{"formula": "fcc Au", "case": "-1.5% biaxial strain in the (111) plane", "measured": "unstrained Au (Fm-3m): volume 16.88 Å³/atom (293 K, diffraction)", "xc": "LDA", "mean atomic volume [Å³ per atom]": 16.5}
{"formula": "Al2RuVO6", "sg": "C2", "xc": "r2SCAN+U", "mean atomic volume [Å³ per atom]": 9.3}
{"formula": "CsMg4PAs2", "sg": "P4/mmm", "case": "at 1.5 GPa", "xc": "HSE06", "mean atomic volume [Å³ per atom]": 25.2}
{"formula": "TaPtSe3Te", "sg": "Cm", "case": "-2.4% biaxial strain in the (100) plane", "xc": "r2SCAN+D3(BJ)", "mean atomic volume [Å³ per atom]": 23.0}
{"formula": "Ba6Zn2AgIn3", "sg": "Immm", "xc": "r2SCAN", "mean atomic volume [Å³ per atom]": 36.7}
{"formula": "BaSiF", "sg": "R-3m", "xc": "PET-MAD-S 1.6 (machine-learned potential)", "mean atomic volume [Å³ per atom]": 22.9}
{"formula": "BaSrAg2Se3", "sg": "Cm", "xc": "HSE06", "mean atomic volume [Å³ per atom]": 27.4}
{"formula": "TaTi4CN4", "sg": "P3m1", "xc": "SevenNet-0 (machine-learned potential)", "mean atomic volume [Å³ per atom]": 10.3}